Simulation summary

- Sc₄BiSb₃Se₄ in I4mm, no. 107: r²SCAN density of states within about 0.4 eV of the Fermi energy 0.447 states/eV per atom, maximum phonon frequency at Γ (simulation cell) 237.0 cm⁻¹, enthalpy of mixing ΔH_mix from the P4/nmm end members ScSbSe and ScBiSe 2.594 meV atom⁻¹
- TiPt14Cu in P4/mmm: r²SCAN R at λ = 450 nm 70 %, R at λ = 550 nm 74 %, R at λ = 633 nm 75 %, R at λ = 650 nm 75 %
- LaCoPN in P4/nmm, no. 129: r²SCAN net spin moment 0.1 Bohr magnetons per atom
- Sc₈RhZn₂ in C2/m, no. 12: r²SCAN (remark: metallic, and in good metals electrons carry most of the heat) Pugh's ductility index (B/G) 2.38, longitudinal sound velocity 5.17 km/s, transverse sound velocity 2.68 km/s, mean sound velocity v_m 3.00 km/s, Debye temperature (Θ_D) 324 K, minimal lattice thermal conductivity (k_min) 0.77 W/m·K
- MgAl2SeS2Te in P1: mBJ conduction-band effective mass 0.42 mₑ
- MnAlSi in I4mm, no. 107, V_Al defect, in the growth that favours it most: r2SCAN with HSE06 band edges defect formation energy of the 0 charge state for E_F at the valence band edge 5.23 eV, defect formation energy of the -1 charge state for E_F at the valence band edge 5.24 eV, defect formation energy of the -2 charge state for E_F at the valence band edge 5.28 eV, defect formation energy of the -3 charge state for E_F at the valence band edge 5.36 eV
- Hf₆MoIr₅ in Cmmm, no. 65, 193Ir Mössbauer spectroscopy: r²SCAN site-averaged isomer shift δ_IS (rel. to Ir metal) 1.31 mm/s
- In11Se16 in P-4m2, (110) surface: r²SCAN surface energy σ 0.3 J/m2
- AuInSn₂ in P4/mmm, no. 123: r²SCAN wavenumber of the lowest-lying optical phonon at the Brillouin zone centre (negative if imaginary) 21.48 cm⁻¹
- VPt₆In in P4/mmm, no. 123: r²SCAN nearest-neighbour spacing d(Pt–Pt) 2.73 angstrom, nearest-neighbour V–Pt distance 2.73 angstrom, nearest-neighbour Pt–In distance 2.79 angstrom
- Sm₄SbSe₃ in I4/mmm, no. 139: GGA-PBEsol cell volume per atom 28 Å³/atom
- Ga₂AlPAs₂ in I4̄m2, no. 119, -0.8% biaxial strain in the (001) plane: GGA-PBEsol cell volume per atom 22 Å³/atom
- Mn₂Pd₄GaSb in R3̄m, no. 166: r²SCAN E_form -0.5 eV per atom
- RbZn₄(BO₃)₃ in P2/c, no. 13: r²SCAN cell volume per atom 13 Å³/atom [experiment: volume = 12.80 Å³/atom (diffraction)]
- Cu4ZrSe4 in P-43m: HSE calculated E_g 2.5 eV
- amorphous Zn-W-Ge-O (cation ratio Zn:W:Ge = 69:19:12): r2SCAN+rVV10 (remark: a learned potential made the glass) mean Born effective charge of germanium 3.35 e, mean Born effective charge of oxygen -1.94 e, mean Born effective charge of tungsten 5.01 e, mean Born effective charge of zinc 2.24 e
- CuCo₃Al₂ in P4/mmm, no. 123: MACE-MPA-0 (machine-learned potential) E_form -0.3 eV per atom
- Zn₂GaAl₃O₈ in R3̄m, no. 166: r²SCAN (remark: without LO-TO splitting) highest-frequency Γ mode without LO–TO splitting 760 cm⁻¹
- RbGaC₂O₆ in R3̄, no. 148: mBEEF (remark: doubtful) harmonic average of the effective mass of holes over crystal directions 5.229 mₑ
- strontium orthostannate in Cmce, no. 64: r²SCAN convex hull distance ΔE_hull 0.0 meV atom⁻¹, E_coh per atom 5.24 eV per atom, ρ 5.71 g/cm3, formation enthalpy with spin-orbit coupling -2.638 eV per atom
- BaZrO3 in Imma: r²SCAN conduction-band effective mass along a 0.55 mₑ, electron effective mass along the c axis 0.55 mₑ, electron effective mass along [010] 0.58 mₑ
- K₆MgCl₈ in Fm3̄m, no. 225: a fit to the RPA's screening (on r2SCAN's bands) screening wavenumber 1.25 Å⁻¹
- calcium indium sulfide in Imma, no. 74: r²SCAN electron occupation of the 5s subshell per indium atom 0.9, DOS-weighted average of E − E_VBM over occupied In 5s states -5.93 eV, electron occupation of the 5p subshell per indium atom 1.5, electron occupation of the 3p subshell per sulfur atom 4.9, DOS-weighted average of E − E_VBM over occupied S 3p states -1.76 eV
- Ba3Zn2Sb4 in C2/m: MACE-MPA-0 (machine-learned potential) (remark: without LO-TO splitting) highest-frequency Γ mode without LO–TO splitting 171 cm⁻¹